Simulation summary

- La2MnCoSi6 [Amm2], -2.25% biaxial strain in the (001) plane: MACE-MPA-0 (machine-learned potential) mean atomic volume 16.8 Å3/atom
- (SF3)(BF4) [R3]: HSEsol mean atomic volume 18.9 Å3/atom [measured: (SF3)(BF4) (Pnma): volume 13.77 Å³/atom (diffraction)]
- triclinic C10H9AgF3N3O3S [P-1, No. 2]: r2SCAN+rVV10 mean atomic volume 10.8 Å3/atom
- orthorhombic Mg2InSbN4 [Pmn21, No. 31]: GGA-PBEsol mean atomic volume 13.9 Å3/atom
- monoclinic Sr2V2O4(SeO3)3 [P21/c, No. 14]: r²SCAN mean atomic volume 15.1 Å3/atom [measured: volume 15.11 Å³/atom (296 K, diffraction)]
- trigonal lithium holmium yttrium telluride Li2HoYTe4 [P-3m1, No. 164]: r2SCAN+rVV10 mean atomic volume 28.1 Å3/atom
- rhombohedral CuInTeS [R3m, No. 160]: r2SCAN+rVV10 mean atomic volume 25.5 Å3/atom
- monoclinic lithium magnesium gallium telluride LiMg3Ga3Te8 [Pc, No. 7]: r²SCAN mean atomic volume 32.4 Å3/atom
- Sc6As5Se [C2/m]: r²SCAN mean atomic volume 20.5 Å3/atom
- cubic AuSnBi intermetallic [P-43m, No. 215]: r²SCAN mean atomic volume 27.2 Å3/atom
- tetragonal nickel iridium oxide NiIrO4 [I41md, No. 109]: r2SCAN+U mean atomic volume 10.1 Å3/atom
- rhombohedral bismuth gallium chloride BiGaCl6 [R-3, No. 148]: r²SCAN mean atomic volume 25.0 Å3/atom
- MnCu4Zn [P4/mmm]: r²SCAN mean atomic volume 12.4 Å3/atom
- hexagonal YZrAl6 intermetallic [P-6m2, No. 187]: r²SCAN mean atomic volume 18.2 Å3/atom
- triclinic CaLa3Mn2TiNbO12 [P1, No. 1]: r2SCAN+U mean atomic volume 12.8 Å3/atom
- Cu2Mn3Cr(PO4)6 [P1]: r2SCAN+U mean atomic volume 11.6 Å3/atom
- cubic Li2O (lithia) [Fm-3m, No. 225], -1.5% (110) biaxial strain: LDA mean atomic volume 7.4 Å3/atom [measured: unstrained Li2O (Fm-3m): volume 8.23 Å³/atom (diffraction)]
- rhombohedral Zr2CO [R-3m, No. 166], under 4 GPa: HSE06 mean atomic volume 12.3 Å3/atom
- monoclinic In4Se5S3 [Cm, No. 8], Cm chemical order, 52% hetero-pairs: r2SCAN+D3(BJ) mean atomic volume 24.8 Å3/atom
- rhombohedral BaRhAg2 intermetallic [R3m, No. 160]: PET-MAD-S 1.6 (machine-learned potential) mean atomic volume 25.4 Å3/atom
- orthorhombic SrMg2Zn3 intermetallic [Cmmm, No. 65]: r²SCAN mean atomic volume 21.5 Å3/atom
- orthorhombic holmium zinc germanide Ho4Zn5Ge6 [Cmc21, No. 36]: r²SCAN mean atomic volume 19.5 Å3/atom
- tetragonal barium aluminum tin oxide BaAl2SnO6 [P4/mmm, No. 123]: r²SCAN mean atomic volume 10.7 Å3/atom
- CsCa4As3 [P4/mmm]: SCAN+rVV10 mean atomic volume 35.4 Å3/atom
- TaPt6Sn [P4/mmm]: optB88-vdW mean atomic volume 16.5 Å3/atom
- tetragonal Na4OBrI [I4mm, No. 107]: HSE06 mean atomic volume 23.4 Å3/atom
- hexagonal titanium copper germanide Ti3Cu4Ge2 [P-62m, No. 189]: r²SCAN mean atomic volume 14.0 Å3/atom
- triclinic aluminum gallium sulfide Al3GaS6 [P1, No. 1]: WC mean atomic volume 21.3 Å3/atom
- trigonal barium zinc cobalt oxide Ba2ZnCoO4 [P3121, No. 152]: r2SCAN+U mean atomic volume 16.8 Å3/atom
- hexagonal tantalum germanide TaGe [P-6m2, No. 187]: GGA-PBEsol mean atomic volume 16.5 Å3/atom
- tetragonal Y2CuGa2 intermetallic [P4/mbm, No. 127]: r²SCAN mean atomic volume 20.9 Å3/atom
- monoclinic NaCuO2 (sodium cuprate(III)) [C2/m, No. 12]: r²SCAN mean atomic volume 11.4 Å3/atom [measured: volume 11.44 Å³/atom (diffraction)]